| compound | symmetry | functional | remark | result | experimental value |
|---|---|---|---|---|---|
| GdSF | P4/nmm | DFT-HSE06 | - | theoretical min. direct gap 2.24 eV | band gap 2.53 eV (optical absorption edge) |
| SrYMgIn | F-43m | DFT-r2SCAN | - | reflectivity for light of wavelength 450 nm 57 %; reflectivity for light of wavelength 550 nm 55 %; reflectivity for light of wavelength 633 nm 58 %; reflectivity for light of wavelength 650 nm 59 % | - |
| BaMg(SO4)2 | R-3 | DFT-r2SCAN | - | u_rms of O along c at 298 K 0.109 Å; square root of the mean-square displacement (MSD) of O along an axis normal to c at 298 K 0.097 Å | - |
| Ni2Au2Zn3 | C2/m | DFT-r2SCAN | - | bare plasma frequency ωpl 5.94 eV; rms band velocity at the Fermi level 6.48 ×10⁵ m/s; ρ·λ 9.46 ×10⁻¹⁶ Ω m²; lowest plasma frequency ωp 5.69 eV; plasma frequency along the direction where it is highest 6.20 eV; ρ × λ (best axis) 8.99 ×10⁻¹⁶ Ω m² | - |
| LaCuZn | P-62m | DFT-r2SCAN | - | unscreened intraband plasma energy 3.77 eV; minimum unscreened plasma energy over polarizations 3.19 eV; lowest plasmon frequency 11.92 eV; −ε1/ε2 at 633 nm 0.35; αs (opaque sample) 35 %; visible light transmission (VLT) through a 10 nm film 25 % | - |
| Hf2Pt3Zn | P4mm | DFT-r2SCAN | metallic, and in good metals electrons carry most of the heat | bulk-to-shear modulus ratio 2.70; compressional wave velocity 4.10 km s⁻¹; vt 2.04 km s⁻¹; mean sound velocity vm 2.29 km s⁻¹; θD 265 K; minimum lattice thermal conductivity κ_min 0.69 W/m·K | - |
| Ni3Pt/a-HfO2 interface | - | r2SCAN with HSE06 band edges | a learned potential made the glass; doubtful | ΦBp 3.33 eV | - |
| Sc3NiPd2Sn3 | P-62m | DFT-r2SCAN | - | Sc 3d contribution to N(EF) in states per eV per Sc atom 0.32; Ni 3d contribution to N(EF) in states per eV per Ni atom 0.25; Pd 4d contribution to N(EF) in states per eV per Pd atom 0.091; Sn 5s contribution to N(EF) in states per eV per Sn atom 0.033; Sn 5p contribution to N(EF) in states per eV per Sn atom 0.14 | - |